DFT results

Ca2Rh3Zn intermetallic (R-3m, no. 166), +2% uniaxial strain along [0001]; SOGGA; volume 17.4 Å^3/atom
bismuth indium selenide (Bi3InSe6) (R3m, no. 160); HSE06+D3(BJ); volume 26.5 Å^3/atom
Ge3Si (P21/m, no. 11), +1% biaxial strain in the (001) plane; LDA; volume 21.5 Å^3/atom
Pd6Zn2Bi intermetallic (C2/m, no. 12); r2SCAN; volume 16.1 Å^3/atom
Mg3Au2Zn intermetallic (Cmmm, no. 65), -1% uniaxial strain along [010]; PBEsol; volume 17.1 Å^3/atom
rubidium calcium fluoride (RbCaF3) (P4/mbm, no. 127); LDA; volume 16.3 Å^3/atom [expt.: RbCaF3 (Pm-3m): volume = 17.56 Å³/atom (diffraction)]
calcite-type CdCO3; BLYP; volume 12.4 Å^3/atom [expt.: volume = 11.39 Å³/atom (diffraction)]
PaPtBe intermetallic (P63/mmc, no. 194); r2SCAN; volume 17.6 Å^3/atom
Sm3Hf(HO2)(SeO4)4(OH)4·3H2O (P1, no. 1); r2SCAN+rVV10; volume 11.1 Å^3/atom
Hf2Pd9Ga intermetallic (P4/mmm, no. 123); r2SCAN; volume 15.4 Å^3/atom
YCaAsS (R3m, no. 160); PBEsol; volume 23.4 Å^3/atom
cubic spinel Ga2ZnO4; HSE06; volume 10.3 Å^3/atom
Rb2VO8P2 (Pnma, no. 62); r2SCAN+U; volume 16.5 Å^3/atom [expt.: Rb2VO8P2 (P212121): volume = 16.04 Å³/atom (diffraction)]
SrMgZrPt2 intermetallic (I-4m2, no. 119); r2SCAN; volume 22.7 Å^3/atom
TlCs2SbCl6 (Fm-3m, no. 225); r2SCAN+rVV10; volume 35.1 Å^3/atom
Cs2Se2S (Cmc21, no. 36); r2SCAN+rVV10; volume 36.6 Å^3/atom